Calculated properties

When intermetallic CrCu₂ (Pnma) is calculated with TM (remark: not the ground state; doubtful), the density of states within about 0.4 eV of the Fermi level is 0.891 states/eV per atom.

We ran r²SCAN on LiMnTeO₆ (P312) and found that its Curie temperature is 355 K, its mean field temperature is 444 K, its Curie Weiss temperature is 444 K and its magnon bandwidth is 168 meV.

We ran r2SCAN+D3(BJ) on Mg₄SiGeO₈ (F4̄3m) and found that its computed smallest direct gap is 4.836 eV.

When Y₃SbO₇ (Cmcm) is calculated with r2SCAN shifted to the HSE06 gap, the refractive index at long wavelengths is 1.92, the electronic permittivity is 3.68, the refractive index at 589 nm is 1.95, the birefringence at long wavelengths is 0.009, the birefringence at 589 nm is 0.010 and the Abbe number is 46.

We ran HSE06 + spin-orbit coupling on MgSb2Te4 (R-3m) and found that its undoped carriers of each sign (300 K) is 2.7e+14 per cm³, its undoped carriers of each sign (600 K) is 1.3e+17 per cm³ and its undoped carriers of each sign (900 K) is 1.8e+18 per cm³.

When intermetallic Fe₄Ni₇Cu (P1̄) is calculated with r²SCAN, the field gradient Vzz (Cu) is 0.97 ×10²¹ V/m², the field gradient's asymmetry (Cu) is 0.88, the quadrupole coupling size (Cu) is 5.15 MHz and the highest NQR line (Cu) is 2.89 MHz.

We ran r2SCAN+rVV10 on indium zirconium iodide (InZrI₆) (C2) and found that its energy above hull is 27 meV/atom, its cohesive energy is 3.03 eV/atom, its density is 5.00 g/cm³ and its formation energy with spin-orbit coupling is -0.847 eV/atom.

When copper zinc nickel oxide (CuZnNiO₃) (P1̄) is calculated with r2SCAN+U, the density is 6.28 g/cm³ and the energy above competing phases is 52 meV/atom.

When intermetallic TiNiCuAl (F4̄3m) (-0.5% biaxial strain in the (001) plane) is calculated with r2SCAN+rVV10, the volume is 12.7 Å³ per atom.

When As₂OS₂ (P1) is calculated with r2SCAN+rVV10, the hole mass (at 10° from b) is 0.25 m_e, the hole mass (at 31° from the normal to the bc plane) is 1.4 m_e and the hole mass (at 5° from [1−11]) is 2.4 m_e.

When a neutral vacant O site (Va_{O}) in strontium rhodium ruthenium oxide (Sr₈Rh₃RuO₁₆) (I4̄) (O-rich) is calculated with r²SCAN, the defect formation energy is 2.77 eV.

When calcium cobalt manganese oxide (Ca₃CoMnO₆) (C2/c) is calculated with HSE06, the computed band gap is 3.53 eV. In experiments on Ca3CoMnO6 (R-3c), the band gap is 1.73 eV (film, UV-visible absorption).

We ran GFN1-xTB (tight binding) on C (Fd3̄m) and found that its Vickers hardness (empirical estimate) is 76.75 GPa, its longitudinal speed of sound in a polycrystal is 18.36 km/s, its transverse speed of sound in a polycrystal is 11.91 km/s and its elastic Debye temperature is 2195 K. In the lab, C (Fd-3m) shows a Vickers hardness of 10000 kgf/mm² (diamond, natural), a longitudinal speed of sound of 18.2 km/s (diamond, 298 K), a transverse speed of sound of 12.8 km/s (diamond) and a Debye temperature of 2240 K (diamond).

We ran r2SCAN+U on sodium thallium chromium fluoride (NaTl₂CrF₆) (Fm3̄m) and found that its mean electron mass is 0.80 electron masses.

We ran LDA on lithium ytterbium silver phosphide (LiYbAg₂P₂) (P3̄m1) and found that its density of states within about 0.4 eV of the Fermi level is 0.073 states/eV per atom.

When holmium vanadium oxide (HoVO₄) (I4₁/amd) (at 300 K) is calculated with r²SCAN, the frequency below which heat is carried (50%) is 66 cm-1 and the frequency below which heat is carried (90%) is 176 cm-1.

When potassium silver gold fluoride (KAgAu₂F₈) (I4̄) is calculated with r²SCAN, the distance to the next valence band is 0.20 eV.

When a (110)-oriented surface of silver bismuth fluoride (AgBiF₄) (I4₁md) (10.8 Å film) is calculated with HLE17, the surface electron affinity is 4.46 eV.

We ran r2SCAN+rVV10 on Y6SnBi2Te3 (C2/m) and found that its computed band gap with spin-orbit coupling is 0.00 eV.

We ran HSE06 on potassium lead molybdenum oxide (KPb₇Mo₈O₃₂) (P4̄) and found that its largest atomic moment is 0.08 μB and its magnetisation is 0.02 T.

We ran r2SCAN+U on WMoO6 (Pc) and found that its density is 5.79 g/cm³ and its energy above competing phases is 20 meV/atom.

We ran HSE06 on Sr2AgAu4Sb3 (P-4m2) and found that its computed band gap with spin-orbit coupling is 0.00 eV.

We ran r2SCAN+rVV10 on tetragonal ZrS(001) on top of trigonal La₂O₂S(011̄1) (remark: this method failed a lab check: work of separation) and found that its work of separation is 0.54 J/m².

We ran PBEsol on intermetallic TiNi₃ (P2₁/m) and found that its density of states within about 0.4 eV of the Fermi level is 0.889 states/eV per atom.

We ran r²SCAN on intermetallic BaMgGa₂Al (I4̄m2) and found that its absorption of a small sphere in water (400 to 700 nm) is 13 μm²/μm³ and its absorption of a small sphere in water (700 to 1350 nm) is 5.6 μm²/μm³.

We ran HSE06 on Pd-site Pt (Pt_{Pd}) (next to 6 Au and 6 Pd) in intermetallic Pd₅Au₆ (C2/m) (1 in 15) and found that its substitution energy is 0.21 eV.

When sodium lutetium telluride (NaLuTe₂) (R3̄m) is calculated with PBEsol, the bulk modulus is 33 GPa.

We ran r²SCAN on Na₉LaSi₄S₁₂ (C2) and found that its hole mass (at 9° from [101]) is 2.2 m_e, its hole mass (along b) is 7.3 m_e and its hole mass (at 26° from c) is 8.9 m_e.

When URhPO (P4/nmm) is calculated with r²SCAN, the magnetisation is 0.43 T and the spin polarisation at Fermi level is 27 %.

When interstitial Cu in α-AlF3 (R-3c) is calculated with r2SCAN with HSE06 band edges, the unpaired electrons (charge +2) is 1, the unpaired electrons (charge +1) is 0.00, the unpaired electrons (charge 0) is 1 and the unpaired electrons (charge -1) is 0.00.

When cubic ScAl₃(100) on top of cubic HfN(100) is calculated with r2SCAN+rVV10, the work of separation is 1.95 J/m², the shortest distance across is 2.52 Å and the contact potential is 2.24 eV.

When intermetallic CoPd₂Al₂ (Cmmm) is calculated with r²SCAN, the states at the Fermi level per eV per atom of its element (Co 3d) is 0.34, the states at the Fermi level per eV per atom of its element (Pd 4d) is 0.19 and the states at the Fermi level per eV per atom of its element (Al 3p) is 0.17.